First-principles data

Compound  Space group  System  experimental value  Functional  Remark  Result
Ta$_{6}$CoB$_{2}$  P$\bar{6}$2m  -  -  r2SCAN  -  density 14.90 g/cm^3; energy relative to competing phases 238 meV atom⁻¹; cohesive energy (E$_{coh}$) 7.44 eV per atom; DOS at the Fermi level 0.40 per eV per atom
Ca2HgI4  R-3m  sheet, 1 layer  -  r2SCAN  doubtful: it includes the strain energy of another functional's geometry  E$_{form}$ -1.68 eV per atom
Ge$_{3}$P$_{4}$  P$\bar{4}$3m  at a temperature of 300 K  -  r2SCAN  -  wavenumber below which modes carry 50% of the heat in a polycrystal with 100 nm grains 92 cm⁻¹; wavenumber below which modes carry 90% of the heat in a polycrystal with 100 nm grains 153 cm⁻¹
Ti$_{3}$VSi$_{2}$  Cmmm  -  -  r2SCAN  -  EPC constant λ 0.470; average distance an electron travels between collisions at room temperature 3.020 nm
RbZnSb  P$\bar{6}$m2  -  -  r2SCAN+rVV10  -  electron band mass 0.09 m0
YAl$_{2}$Ge  P4/mmm  -  -  r2SCAN  -  optical reflectivity R at 450 nm 67 %; optical reflectivity R at 550 nm 65 %; optical reflectivity R at 633 nm 65 %; optical reflectivity R at 650 nm 66 %
Cs$_{2}$NaGdHF$_{5}$  Amm2  site: Gd1  -  PBEsol ΔSCF, scaled to measurement  -  estimated position of the lowest-energy 4f–5d absorption of trivalent cerium 2.78 eV
Ag5In3  C2/m  -  -  r2SCAN  doubtful: the cells may differ in a second way, such as a distortion that only some of them made, so their differences needn't come from the stated change  cell volume per atom 19.5 Å³ per atom
LiN$_{3}$  C2/m  hole carriers  -  HSE06 + spin-orbit coupling  -  Seebeck coefficient (1e+18 cm⁻³ doping, 300 K) 640 uV/K; Seebeck coefficient (1e+19 cm⁻³ doping, 300 K) 442 uV/K; Seebeck coefficient (1e+20 cm⁻³ doping, 300 K) 247 uV/K; Seebeck coefficient (1e+21 cm⁻³ doping, 300 K) 89 uV/K
CuAgAu$_{4}$  C2/m  -  -  r2SCAN  -  density of states at the Fermi level 0.26 per eV per atom
Sr$_{2}$YPd$_{4}$Sb$_{3}$  P$\bar{4}$m2  -  -  r2SCAN  -  elastic stiffness constant C$_{11}$ 114 GPa; elastic stiffness constant C$_{12}$ 47.5 GPa; elastic stiffness constant C$_{13}$ 66.9 GPa; elastic stiffness constant C$_{33}$ 111 GPa; elastic stiffness constant C$_{44}$ 12.1 GPa; elastic stiffness constant C$_{66}$ 34.4 GPa
clinopyroxene SrCoGe$_{2}$O$_{6}$  -  -  -  r2SCAN+U  -  mean local plus induced spin moment per Co atom 3 μB
C$_{4}$H$_{16}$Cl$_{6}$N$_{2}$Pt  Immm  -  -  HSE06+D3  -  calculated direct band gap 3.747 eV
Sc$_{2}$CrInC  P4/mmm  -  -  r2SCAN  -  imaginary part of the dielectric constant due to interband transitions at 3 eV 15; imaginary part of the dielectric constant due to interband transitions at 5 eV 7.4
TlPbCo2GeO4(PO4)  P21  -  -  r2SCAN+U  -  cell volume per atom 15.2 Å³ per atom
Y$_{3}$ScO$_{6}$  R3  [0001] axis strained uniaxially by -0.8%  -  HSE06  -  mean strain normal to the load axis 0.181 %
Ca2Fe3O8  P-1  -  -  GW (G0W0 from r2SCAN)  -  calculated lowest direct bandgap 2.12 eV; calculated band-gap energy (incl. SOC) 2.00 eV; quasiparticle weight at the valence band maximum 0.67; quasiparticle weight at the conduction band minimum 0.66
ScInSn$_{2}$  P4/mmm  -  -  r2SCAN  -  plasma energy 5.69 eV; rms Fermi velocity ⟨v_F²⟩^(1/2) 7.50 ×10⁵ m/s; bulk resistivity × electron mean free path 12.2 ×10⁻¹⁶ Ω m²; ω$_{p}$,min 5.54 eV; ħω_p (max) 5.77 eV; product of resistivity and electron mean free path along the most favourable axis 12.0 ×10⁻¹⁶ Ω m²
RbKS  Pnma  antisite Rb on the K sublattice, at the defect's most favorable μ limit  -  r2SCAN+rVV10 with HSE06 band edges  -  defect formation energy at mid-gap 0.07 eV
Bi$_{2}$Ge$_{2}$Te$_{5}$  R3m  -  Bi2Ge2Te5 (trigonal, P-3m1): density = 7.17 g/cm³ (293 K, from X-ray cell)  r2SCAN+rVV10  -  elastic shear modulus 17.5 GPa; Young's modulus (Y) 44.4 GPa; Poisson ratio (ν) 0.26; density 6.99 g/cm^3; B 30.0 GPa; A^U 0.79
Y$_{2}$Rh$_{2}$Cu  C2/c  -  -  r2SCAN  -  cell volume per atom 19.2 Å³ per atom
Ba$_{3}$U$_{4}$O$_{12}$  C2/m  -  -  r2SCAN+U  -  electron DOS effective mass 5.3 m0; effective density of states in the conduction band at room temperature 3e+20 cm^-3; energy separation to the next conduction band of the same spin 0.00 eV; hole effective mass m$_{p}$* 28 m0; m$_{dh}$* 12 m0; effective density of states in the valence band at room temperature 1e+21 cm^-3
MgIr$_{3}$Al$_{2}$  P4/mmm  -  -  r2SCAN  -  elastic stiffness constant C$_{11}$ 389 GPa; elastic stiffness constant C$_{12}$ 137 GPa; elastic stiffness constant C$_{13}$ 130 GPa; elastic stiffness constant C$_{33}$ 336 GPa; elastic stiffness constant C$_{44}$ 133 GPa; elastic stiffness constant C$_{66}$ 134 GPa
GeAsSe  C2/m  at 600 K  -  r2SCAN+rVV10  -  κ$_{L}$ 3.4 W/m-K; k$_{L}$ (no isotope scattering) 3.4 W/m-K; lattice thermal conductivity at a grain size of 100 nm 2.7 W/m-K; lattice thermal diffusivity 2.0 mm²/s; ρc_v 1.64 MJ/(m³ K); heat-capacity-weighted anharmonic linewidth-to-frequency ratio in percent 1.9
HfMn2AsP  P4/nmm  -  -  r2SCAN  doubtful: the cells may be in different spin or electronic states, so their differences needn't come from the stated change  density 9.068 g/cm^3; average nearest-neighbor distance 2.419 Å; unit-cell parameter a 3.792 Å; lattice parameter c 10.04 Å
NaErS$_{2}$ (0001) [R$\bar{3}$m]/MoTe$_{2}$ (0001) [P6$_{3}$/mmc] interface  -  -  -  r2SCAN+rVV10 with HSE06 band edges  4f levels left out  valence band step from MoTe$_{2}$ to NaErS$_{2}$ 0.394 eV; conduction band step from MoTe$_{2}$ to NaErS$_{2}$ 2.32 eV
Ag₂RuF₆  #128  -  -  r2SCAN  -  ⟨q$_{Bader}$⟩(Ag) 0.84 e; ⟨q$_{Bader}$⟩(Ru) 2.15 e; ⟨q$_{Bader}$⟩(F) -0.64 e
BaSr$_{3}$Pt$_{8}$Ge$_{2}$Sb$_{6}$  Fmm2  -  -  r2SCAN  -  density 10.37 g/cm^3; average nearest-neighbor distance 2.815 Å; unit-cell parameter a 9.299 Å; b lattice parameter 9.311 Å; lattice parameter c 20.99 Å; average distance from Ba to its 18 nearest neighbors 3.586 Å
Hf2ZrIn  P4/mmm  -  -  r2SCAN  -  D(E$_{F}$) with spin-orbit interaction 0.80 per eV per atom
Ba$_{3}$Si$_{2}$P$_{4}$  C2/c  -  -  r2SCAN+rVV10 shifted to the HSE06 gap  -  n(0) 3.16; high-frequency dielectric constant ε$_{∞}$ 9.97; real refractive index (589 nm) 3.71; long-wavelength birefringence 0.275; birefringence at a wavelength of 589 nm 0.472; photon energy at which the direct absorption coefficient reaches 1 μm⁻¹ 1.30 eV
β-Ga$_{2}$O$_{3}$  C2/m  As incorporated on the O sublattice, most favourable growth environment for this defect, position 4i, (x, y, z) = (0.5, 0, 0.76)  -  r2SCAN with HSE06 band edges  further charges may be stable  charge-state +2 formation energy (E$_{F}$ at the VB maximum) -0.31 eV; charge-state 0 formation energy (E$_{F}$ at the VB maximum) 4.22 eV; charge-state -1 formation energy (E$_{F}$ at the VB maximum) 8.25 eV
Pt$_{2}$ZnAl  P4/mmm  (102)-oriented surface  -  RPBE  -  RPBE-calculated hydrogen adsorption energy ΔE_H* -0.15 eV; CO adsorption energy using the revised PBE functional of Hammer, Hansen and Nørskov -0.748 eV; ΔE_H* − ΔE_CO* from RPBE 0.60 eV